Simulation summary

Within r²SCAN+U, Ba2CeReO6 [C2/m] is found to have a largest local spin moment inside an integration sphere of 1.24 μ_B.

A Pb_{Hf} center in HfSe [I41md] (1 out of 18) was studied in SevenNet-l3i5+D3(BJ) (machine-learned potential), where its substitutional energy equals 3.56 eV.

ZrMnB4 [Pbam] was studied in r2SCAN, where its cell volume per atom equals 8.9 Å^3/atom.

samarium stannate (Sm2Sn2O7) [P21/c] was studied in r2SCAN, where its ΔE_f equals -2.64 eV/atom. When Sm2Sn2O7 (Fd-3m) is measured, the formation enthalpy is -3059 kJ/mol (drop solution calorimetry with the oxides' enthalpies).

Within r2SCAN, L12 TiPd3 (evaluated at temperature T = 600 K) is found to have a median phonon MFP for thermal transport of 4.5 nm, a median v_g (heat carriers) of 2.3 km/s and a thermal-conductivity-weighted median phonon lifetime of 2.0 ps.

VIr7 [Fm-3m] was studied in r2SCAN, where its d(log moment)/d(log volume) equals 7.61 and its hydrostatic bulk modulus equals 353 GPa.

Mg3Cd2Te5 [R3m] was studied in r²SCAN+rVV10, where its net magnetic moment μ equals 0.00 μB per atom.

Within r2SCAN, ScMnCo4Al2 [I41/amd] is found to have a largest atomic magnetic moment of 3.18 μ_B, a saturation magnetisation μ_0M_s of 0.00 T, a Fermi-level spin polarization magnitude of 0.00 % and a lowest energy among non-FM spin configurations, referenced to FM of -9 meV per magnetic atom.

Within HSE06+BSE, beta-gallium(III) oxide [C2/m] (+2% isotropic strain within the (001) plane) is found to have a 589 nm refractive index with excitonic contributions included of 1.999. Experimentally, unstrained Ga2O3 (C2/m) has a refractive index of 1.92 (at 589 nm).

SrMnSnBr6 [P-31c] was studied in r²SCAN + spin-orbit coupling, where its magneto-crystalline anisotropy energy density K_MCA equals -0.035 MJ/m³ and its magnetocrystalline anisotropy (MCA) equals -0.063 meV per magnetic atom.

BaPd5Ga2 [Immm] was studied in r2SCAN, where its barium 5d density of states at the Fermi energy per eV per barium atom equals 0.32, its palladium 4d density of states at the Fermi energy per eV per palladium atom equals 0.14, its gallium 4s density of states at the Fermi energy per eV per gallium atom equals 0.062 and its gallium 4p density of states at the Fermi energy per eV per gallium atom equals 0.34.

Within r²SCAN+rVV10, L10 MnPt(110) deposited on cubic MnSe(100) is found to have a shortest distance across the interface of 2.53 Å and an interface dipole potential of 0.44 eV.

BaNi5Sb3 [Cmcm] was studied in r2SCAN, where its DOS at the Fermi level (SOC included) equals 0.55 per eV per atom.

CaIr2P2 [P3221] was studied in r²SCAN + spin-orbit coupling (remark: The undoped crystal's own electrons and holes change the coefficient by 10 μV/K or more up to 10¹⁸ per cm³ at 300 K, up to 10²⁰ at 600 K and up to 10²⁰ at 900 K, and the second set's often at heavier doping and lower temperature too. Those values, of which some even have their sign reversed, hang on the gap, and on giving electrons and holes the same relaxation time. r2SCAN usually makes a gap too narrow. HSE06 gives these bands a gap of 0.57 eV), where its intrinsic thermopower at 300 K with a scattering rate proportional to the density of states equals -50 uV/K, its intrinsic thermopower at 600 K with a scattering rate proportional to the density of states equals -63 uV/K and its intrinsic thermopower at 900 K with a scattering rate proportional to the density of states equals -69 uV/K.

dimanganese boride (Mn2B) [I4/mcm] (in the Co2B lattice) was studied in HSE06, where its minimum optical phonon frequency ω_min at the Γ point (imaginary modes negative) equals -127.2 1/cm.

Within r2SCAN, K2Mg2TeO6 [C2/m] is found to have a 3p-projected electron count per K site in the occupied bands of 6.0, a band center ε_3p − E_VBM of occupied K states of -11.96 eV, a 5s-projected electron count per Te site in the occupied bands of 0.7, a band center ε_5s − E_VBM of occupied Te states of -8.55 eV, a 5p-projected electron count per Te site in the occupied bands of 1.3 and a band center ε_5p − E_VBM of occupied Te states of -4.58 eV.